r2SCAN run on In4GaP4Bi (R3m) finished: volume = 27 Å³/atom
vdW-DF-cx run on Cs2AsOF5 (I4mm) finished: volume = 20 Å³/atom
r2SCAN run on Pd3Sc4Si (Im-3m) finished: volume = 18 Å³/atom
r2SCAN+D3(BJ) run on C12H16NiO2S8 (P-1), at 4 GPa finished: volume = 10 Å³/atom; vs expt.: C12H16NiO2S8 (P-1) at ambient pressure: volume 12.35 Å³/atom (150 K, diffraction)
r2SCAN run on IrCuLa2As2O2 (P-4m2), -4.5% biaxial strain in the (001) plane finished: volume = 18 Å³/atom
LDA run on LiAlS2 (lithium aluminum disulfide) (I-42d) finished: volume = 19 Å³/atom
r2SCAN run on TiHfN (P3m1) finished: volume = 14 Å³/atom
r2SCAN+rVV10 run on Y2ErK3Se6 (C2/m) finished: volume = 28 Å³/atom
r2SCAN run on Sm2ZnS2O14Te2 (P-1) finished: volume = 14 Å³/atom
r2SCAN run on Ag2CdC2O6 (R-3) finished: volume = 12 Å³/atom
r2SCAN run on Nb24C19O (P2), no spin finished: volume = 12 Å³/atom
r2SCAN run on InWBa3P4 (C2/c) finished: volume = 30 Å³/atom